## boron nitride (BN) (P-6m2)
r2SCAN+rVV10 and r2SCAN results
dimensionless Fröhlich coupling strength for electrons: 0.666
stabilisation energy of the electron polaron: 111 meV
polaron effective mass m*p (electron): 0.94 m0
effective longitudinal optical phonon frequency: 171 meV

## MoU3Na4N8 (R-3m)
r²SCAN results
theoretical E_gap with SO coupling: 0.19 eV

## C3S8 (P-1)
PET-OMat-S+D3(BJ) (machine-learned potential) results
atomic volume: 19.8 Å³/atom
lab value: volume = 20.98 Å³/atom (diffraction)

## Ag2Au4Ga (Cmmm)
r²SCAN results
average interband dielectric loss factor ε″ over the 800–2500 nm band: 49

## PdCaO3 (Imma)
r²SCAN results
theoretical minimum direct band gap: 0.50 eV

## film of cubic In2O3(100) on spinel MgSc2S4(100)
r2SCAN+rVV10 results
shortest nearest-neighbor distance across the interface: 1.89 angstrom

## BiInAg6 (Pmm2)
r²SCAN results
first-neighbor distance r(Ag–Ag): 2.90 angstrom
shortest Ag–In distance: 2.96 angstrom
shortest Ag–Bi distance: 3.05 angstrom

## CrRbF6 (R-3), -3.6% biaxial strain in the (0001) plane
HSE results
atomic volume: 15.6 Å³/atom

## Mg2K3AsO6 (C2/m)
r²SCAN results
effective mass of holes in a direction inclined at 6° to [101]: 2.1 m0
b-axis hole effective mass: 3.7 m0
effective mass of holes in a direction inclined at 3° to [10−1]: 9.0 m0

## AlGaBaTe4(100) surface (P4/nbm), 8.4 Å film
r²SCAN results
E_vac − E_CBM: 3.71 eV

## C4H6FN3Zn (I-42d)
r2SCAN+rVV10 results
average Bader charge of Zn: 1.37 e
average Bader charge of C: 0.53 e
average Bader charge of N: -1.01 e
average Bader charge of H: 0.05 e
average Bader charge of F: -0.79 e

## NiCa2Si (R3m)
r2SCAN+rVV10 results
single-crystal elastic constant C11: 86.8 GPa
single-crystal elastic constant C12: 29.2 GPa
single-crystal elastic constant C13: 12.6 GPa
single-crystal elastic constant C33: 46.8 GPa
single-crystal elastic constant C44: 6.3 GPa
single-crystal elastic constant C14: 2.9 GPa